According to PET-OMat-S+D3(BJ) (machine-learned potential), CuAuK$_2$S$_2$ (space group C2/m) (remark: without LO-TO splitting) has a highest zone-center phonon frequency of 392 cm-1.

According to hybrid DFT (HSE06), In$_6$Zr (space group Fm-3m) (remark: without LO-TO splitting) has a highest zone-center phonon frequency of 181 cm-1.

According to MACE-MPA-0 (machine-learned potential), rock-salt TaC (remark: without LO-TO splitting) has a highest zone-center phonon frequency of 448 cm-1.

At the DFT (r2SCAN) level, chalcopyrite SnMgP$_2$ (remark: without LO-TO splitting) shows a highest zone-center phonon frequency of 366 cm-1.

At the optB88-vdW level, NbSe2 (space group R-3m) (remark: without LO-TO splitting) shows a highest zone-center phonon frequency of 292 cm-1.

At the r²SCAN+U level, Al$_9$Fe$_2$Si$_4$O$_{24}$ (space group C2/m) (remark: has imaginary modes; without LO-TO splitting) shows a highest zone-center phonon frequency of 1002 cm-1.

At the r²SCAN+rVV10 level, CuLaSrSe$_3$ (space group Cmcm) (remark: without LO-TO splitting) shows a highest zone-center phonon frequency of 191 cm-1.

According to SOGGA, SnNa$_2$MgS$_4$ (space group P-42m) (remark: without LO-TO splitting) has a highest zone-center phonon frequency of 357 cm-1.

At the r²SCAN+rVV10 level, AlC$_4$N$_2$H$_4$Br$_3$ (space group C2/c) (remark: without LO-TO splitting) shows a highest zone-center phonon frequency of 3211 cm-1.

According to DFT (r2SCAN), CaGe$_2$F$_6$ (space group C2/c) (remark: without LO-TO splitting) has a highest zone-center phonon frequency of 586 cm-1.

According to DFT (r2SCAN), Cd$_2$HgS$_2$Se (space group I-4m2) (remark: without LO-TO splitting) has a highest zone-center phonon frequency of 275 cm-1.

At the r²SCAN+rVV10 level, AlInBa$_2$Te$_5$ (space group Cmc2$_1$) (remark: without LO-TO splitting) shows a highest zone-center phonon frequency of 348 cm-1.

At the DFT (r2SCAN) level, TaNbCu3Ru3 (space group P4mm, #99) (at the lattice parameters of TaNbCu3Al3) (remark: without LO-TO splitting) shows a highest zone-center phonon frequency of 216 cm-1.

According to SevenNet-0 (machine-learned potential), GaSc$_3$ (space group Immm) (remark: without LO-TO splitting) has a highest zone-center phonon frequency of 198 cm-1.

At the DFT-PBEsol level, Ga$_2$B$_4$As$_3$Sb$_3$ (space group P3m1) (remark: without LO-TO splitting) shows a highest zone-center phonon frequency of 644 cm-1.

At the PET-OMat-S (machine-learned potential) level, AgTiZr (space group I4mm) (remark: without LO-TO splitting) shows a highest zone-center phonon frequency of 247 cm-1.

At the DFT (r2SCAN) level, MnCo$_2$Se$_4$ (space group C2/m) (remark: without LO-TO splitting) shows a highest zone-center phonon frequency of 256 cm-1.

According to MACE-MPA-0 (machine-learned potential), AgScSr$_2$O$_6$ (space group Fm-3m) (remark: without LO-TO splitting) has a highest zone-center phonon frequency of 649 cm-1.

According to rVV10, CO$_2$ (space group Pnma) (under 2 GPa pressure) (remark: without LO-TO splitting) has a highest zone-center phonon frequency of 2330 cm-1. As measured, CO2 (alpha-CO2 (cubic), Pa-3) has a highest zone-centre phonon of 2344 cm⁻¹ (film, 65 K, infrared transmission spectroscopy).

According to DFT (r2SCAN), LiHg2BSe4 (space group I-4) (+3% biaxial strain in the (001) plane, other dimensions held) (remark: without LO-TO splitting) has a highest zone-center phonon frequency of 521 cm-1.

According to DFT (r2SCAN), BiCuO3 (space group P21/c) (remark: without LO-TO splitting) has a highest zone-center phonon frequency of 644 cm-1.

At the PET-MAD-S 1.6 (machine-learned potential) level, SrV2PdS8 (space group P-3) (remark: without LO-TO splitting) shows a highest zone-center phonon frequency of 512 cm-1.

According to DFT (r2SCAN), Pb2Hg2S3Se (space group R-3m) (remark: without LO-TO splitting) has a highest zone-center phonon frequency of 220 cm-1.

According to MACE-MPA-0 (machine-learned potential), UNi4Al (space group F-43m) (+1% biaxial strain in the (001) plane) (remark: without LO-TO splitting) has a highest zone-center phonon frequency of 331 cm-1.

According to PET-OMAD-S (machine-learned potential), Bi$_4$AlIn$_3$ (space group R3m) (remark: without LO-TO splitting) has a highest zone-center phonon frequency of 267 cm-1.

At the DFT (r2SCAN) level, Mg$_2$BN$_2$Br (space group C2/c) (remark: without LO-TO splitting) shows a highest zone-center phonon frequency of 1759 cm-1.

According to DFT-PBEsol, SrAuH3 (space group R3m) (remark: without LO-TO splitting) has a highest zone-center phonon frequency of 1669 cm-1.

At the DFT-PBEsol level, FeTa$_5$ (space group P4/mmm) (remark: without LO-TO splitting) shows a highest zone-center phonon frequency of 230 cm-1.

According to DFT (r2SCAN), Ga5AlN4As2 (space group P3m1) (on the lattice of Ga5AlN4P2) (remark: without LO-TO splitting) has a highest zone-center phonon frequency of 677 cm-1.

At the PET-OMat-S (machine-learned potential) level, GaIn$_3$SeS$_3$ (space group Pm) ((001) plane strained biaxially by -1%) (remark: without LO-TO splitting) shows a highest zone-center phonon frequency of 327 cm-1.

According to DFT-PBEsol, FeB (space group Cmcm) (remark: without LO-TO splitting) has a highest zone-center phonon frequency of 745 cm-1.

According to DFT (r2SCAN), NbW$_2$ (space group Cmcm) (remark: without LO-TO splitting) has a highest zone-center phonon frequency of 260 cm-1.